First-principles data

According to r2SCAN shifted to the HSE06 gap, Ba₂CuSi₂O₇ [P4̄2₁m] has a long-wavelength refractive index of 1.68, a high-frequency dielectric constant ε_∞ of 2.83, an index of refraction n for 589 nm light of 1.70, an optical birefringence (λ → ∞) of 0.039, a Δn(589 nm) of 0.051 and an Abbe number of 39.
According to DFT (r2SCAN), La3Co7Al2 [R-3m] has a mean Bader charge on lanthanum atoms of 1.18 e, a mean Bader charge on cobalt atoms of -0.86 e and a mean Bader charge on aluminum atoms of 1.23 e.
According to r2SCAN+SOC, mobile electrons in Cd₄BeS₅ [I4̄] has a (S²σ/τ)_max at room temperature of 1.8 ×10¹⁰ W/(m K² s), a (S²σ/τ)_max at T = 600 K of 4.8 ×10¹⁰ W/(m K² s) and a (S²σ/τ)_max at T = 900 K of 8.7 ×10¹⁰ W/(m K² s).
According to hybrid DFT (HSE06), a vacancy on the oxygen sublattice complexed with a nitrogen-for-oxygen substitution in cubic Sc₂O₃ [Ia3̄] (remark: N_O–v_O(+6) may not be converged) has a total magnetic moment in charge state +6 of 1 μ_B.
According to DFT (r2SCAN), Nb in dilute solid solution in Ti₅Si₄ [P4₁2₁2] has an enthalpy of solution of Nb of -1.08 eV, a dissolution energy of niobium at saturation of -0.05 eV and a change in crystal volume on incorporating a single niobium impurity of -0.3 Å3.
At the DFT (r2SCAN) level, YNiPd [Imma] shows a PDOS(E_F) of yttrium 4d orbitals per eV per atom of Y of 0.44, a PDOS(E_F) of nickel 3d orbitals per eV per atom of Ni of 0.42 and a PDOS(E_F) of palladium 4d orbitals per eV per atom of Pd of 0.15.
At the r2SCAN+rVV10 level, NiS [P4/nmm] shows a net magnetic moment μ of 0.0 μ_B/atom.
According to r2SCAN+rVV10, CrNbSe₄S [P2₁/m] (at T = 600 K) has a median group velocity v_g of the heat carriers in the direction of maximum thermal conductivity of 1.7 km s⁻¹ and a median relaxation time of heat-carrying phonons along the highest-κ direction of 7.1 ps.
At the DFT (r2SCAN) level, ZrPd₅Pt₆ [Immm] shows a zirconium 4d occupation number per atom of 2.8, a Zr 4d-band center vs. E_F (occupied states) of -3.48 eV, a palladium 4d occupation number per atom of 9.3, a Pd 4d-band center vs. E_F (occupied states) of -2.74 eV, a platinum 5d occupation number per atom of 9.0 and a Pt 5d-band center vs. E_F (occupied states) of -3.15 eV.
At the r2SCAN+rVV10 level, KBiGeS₃ [P2₁/m] shows an E_hull of 71 meV/atom, a cohesive energy of 3.48 eV per atom, a volumetric mass density of 4.23 g/cm³ and a SOC-corrected formation energy of -0.629 eV per atom.
At the DFT (r2SCAN) level, Ca₂Nb₂O₇ [C2/m] (at T = 300 K) shows a 50% thermal conductivity accumulation frequency at 100 nm grain size of 73 cm⁻¹ and a 90% thermal conductivity accumulation frequency at 100 nm grain size of 281 cm⁻¹.
At the DFT (r2SCAN) level, Sc₈PtCu₂ [C2/m] shows an elastic tensor component C46 of -2.0 GPa.
According to DFT (r2SCAN), Sc₃Zr₂Cu₃ [Immm] has a mean atoms-in-molecules (AIM) basin volume for Sc of 12.1 Å3, a mean atoms-in-molecules (AIM) basin volume for Zr of 22.7 Å3 and a mean atoms-in-molecules (AIM) basin volume for Cu of 22.6 Å3.
At the hybrid DFT (HSE06) level, interstitial hydrogen complexed with a titanium-for-silicon substitution in beta-Si₃N₄ (remark: some electrons of Ti_Si–H_i(-3) may be the host's own; shallow levels aren't counted) shows a most negative thermodynamically stable charge state of -3 e.
According to DFT (r2SCAN), Sc₅ZrCo₆ [Cmmm] has a magnetic moment on the zirconium atom of -0.37 μ_B.
According to r2SCAN+rVV10, a Sr₂BiInSe₅(100) slab [Cmc2₁] (Sr₂BiInSe₅-terminated, with Sr₂BiInSe₅ beneath, from the bulk band edges) has a CBM depth below vacuum of 3.6 eV.
According to DFT (r2SCAN), BaMg₆Al₃ [P2₁/c] has an ω_p of 3.21 eV, a root-mean-square Fermi velocity of 4.59 ×10⁵ m/s, a product of electrical resistivity ρ and carrier mean free path λ of 23.8 ×10⁻¹⁶ Ω m², an ω_p,min of 2.98 eV, a Drude plasma energy (maximum over directions) of 3.47 eV and an electrical resistivity times electron mean free path (ρ·λ) for transport along the best axis of 21.4 ×10⁻¹⁶ Ω m².
According to DFT-PBEsol, Rb₂SeI₆ [Fm3̄m] (remark: doubtful) has a mean electronic dielectric constant ε_∞ of 7.441 and a directionally averaged long-wavelength refractive index of 2.728.
At the DFT (r2SCAN) level, the (111) surface of rock-salt AgF [Fm-3m] (ending in half a plane of F over Ag) shows a shift of the outer F atoms toward the vacuum, relative to the slab midplane of -0.41 Å.
As measured, unstrained Cu2ZnSnS4 (I-4) has a volume of 20.02 Å³/atom (293 K, diffraction). According to DFT (r2SCAN), kesterite-type Cu₂ZnSnS₄ ((001) in-plane biaxial strain of +2.4%) has a V/N of 20 Å³ per atom.
At the hybrid DFT (HSE06) level, Sn on In's site in In2Te3 [I41md] (remark: further charges may be stable) shows a (+1/−1) defect level above the top of the valence band of 1.05 eV and a (+1/−1) defect level below the bottom of the conduction band of 0.87 eV.
At the hybrid DFT (HSE06) level, SiO₂/Si(110) abrupt interface with P substituted for Si (areal density 1.59 × 10¹⁴ cm⁻²) (remark: a nearly equal site gives another shift; an idealized interface; this method failed its lab check) shows a segregation energy relative to bulk silicon of 0.00 eV.
According to r2SCAN with HSE06 band edges, a tin-for-indium substitution in Cu₃In₂GaSe₆ [C2] (Wyckoff position 2b at (0, 0.75, 0.5)) has a (+1/0) defect level above the top of the valence band of 0.94 eV and a (+1/0) defect level below the bottom of the conduction band of 0.01 eV.
At the DFT (r2SCAN) level, HfMoCu [P4/nmm] shows an EFG V_zz (Hf) of 6.44 ×10²¹ V/m², an EFG asymmetry parameter η at the Hf site of 0.00, a magnitude of C_Q(Hf) of 525 MHz, a highest Hf NQR frequency of 113 MHz, an EFG V_zz (Mo) of 1.74 ×10²¹ V/m² and an EFG asymmetry parameter η at the Mo site of 0.00.
According to SG4, YCoSn₂ [Cmcm] has a V/N of 20 Å³ per atom.
According to SevenNet-0 (machine-learned potential), YSc₃C₂Se₂ [P3m1] (remark: without LO-TO splitting) has a highest Γ-point phonon frequency of 467 cm⁻¹.
According to r2SCAN+rVV10, CsLaZnTe3 [Cmcm] (at 300 K) has a lattice thermal conductivity (κ_l) along [100] of 1.4 W/(m·K), a LTC along the b-axis of 0.38 W/(m·K) and a lattice part of the thermal conductivity along c of 0.81 W/(m·K).
At the DFT (r2SCAN) level, Al3O3N [Pnma] (at 300 K) shows a frequency at 50% cumulative lattice thermal conductivity of 134 cm⁻¹ and a frequency at 90% cumulative lattice thermal conductivity of 310 cm⁻¹.
According to DFT-PBEsol, an IrCo(112̄0) slab [P6̄m2] (5.3 Å thick layer) has a surface energy σ of 3.2 J m⁻².
According to r2SCAN+U, CsMn₃O₆ [C2/m] has an EFG V_zz (Cs) of -16.4 ×10²¹ V/m², an EFG asymmetry parameter η at the Cs site of 0.19, a magnitude of C_Q(Cs) of 1.36 MHz and a highest Cs NQR frequency of 0.290 MHz.
According to DFT (r2SCAN), NiSc₆S₄ [Cmcm] has an optical reflectivity R at 450 nm of 35 %, an optical reflectivity R at 550 nm of 42 %, an optical reflectivity R at 633 nm of 50 % and an optical reflectivity R at 650 nm of 52 %.
At the r2SCAN+rVV10 level, InSbSe₂ [R3̄m] (at T = 300 K) (remark: metallic, and in good metals electrons carry most of the heat; the lattice part leaves out scattering by electrons, so may be too high) shows a lattice thermal conductivity along the a axis within a single 100 nm grain of 1.2 W/(m·K), a lattice thermal conductivity along the b axis within a single 100 nm grain of 1.2 W/(m·K) and a lattice thermal conductivity along the c axis within a single 100 nm grain of 0.84 W/(m·K).